DFT results

Crystal & Symmetry & Functional & Remark & Result & measured \\
\hline
Fe$_5$CoGa$_2$ & P$\bar{4}$m2 & r2SCAN, for the best-conducting or the mean polarisation & above a zero of ε1 at 1.66 eV that is too damped to count & energy of the first plasmon for the polarisation of highest conductivity or averaged over polarisations 16.44 eV & - \\
lithium metagermanate & Cc & r2SCAN0 & - & calculated band gap 6.5 eV & Li2GeO3 (phase not stated): optical gap 6.0 eV (approximate value, photoluminescence) \\
C5H5Cs & Pnma & r2SCAN+rVV10 & - & energy above the hull (EAH) 49 meV atom⁻¹; atomization energy per atom 4.78 eV/atom; crystal density 2.45 g/cm^3 & - \\
Si(100) deposited on TiO$_2$(112) (I4$_1$/amd) & - & r2SCAN+rVV10 & - & work of separation (WoS) 1.35 J/m^2; minimum interfacial distance 1.67 Å; interfacial dipole energy -0.96 eV & - \\
RbC$_2$O$_2$ & C2/m & r2SCAN & - & E$_{form}$ -1.1 eV/atom & - \\
zinc hexathiohypodiphosphate & C2/m & GW (G0W0 from r2SCAN) & - & calculated E$_g$^dir 3.93 eV; quasiparticle weight at the valence band maximum 0.77; quasiparticle renormalization factor Z at the CBM 0.80; calculated band gap including spin-orbit coupling 3.49 eV; calculated E$_g$^dir (with SOC) 3.93 eV & band gap 3.5 eV \\
anatase-type TaNO & - & rev-vdW-DF2 & - & average volume per atom 13 Å^3/atom & TaNO (P21/c): volume 10.66 Å³/atom (diffraction) \\
Zr$_3$Rh$_2$PdZn$_2$Al & Amm2 & r2SCAN & - & zz component of the Zn electric-field-gradient tensor in its principal axis system 2.11 ×10²¹ V/m²; electric field gradient asymmetry η at the zinc nucleus 0.53; magnitude of C$_Q$(Zn) 6.22 MHz; Zn NQR frequency ν$_{NQR}$ (highest line) 1.78 MHz; zz component of the Al electric-field-gradient tensor in its principal axis system 0.72 ×10²¹ V/m²; electric field gradient asymmetry η at the aluminum nucleus 0.50 & - \\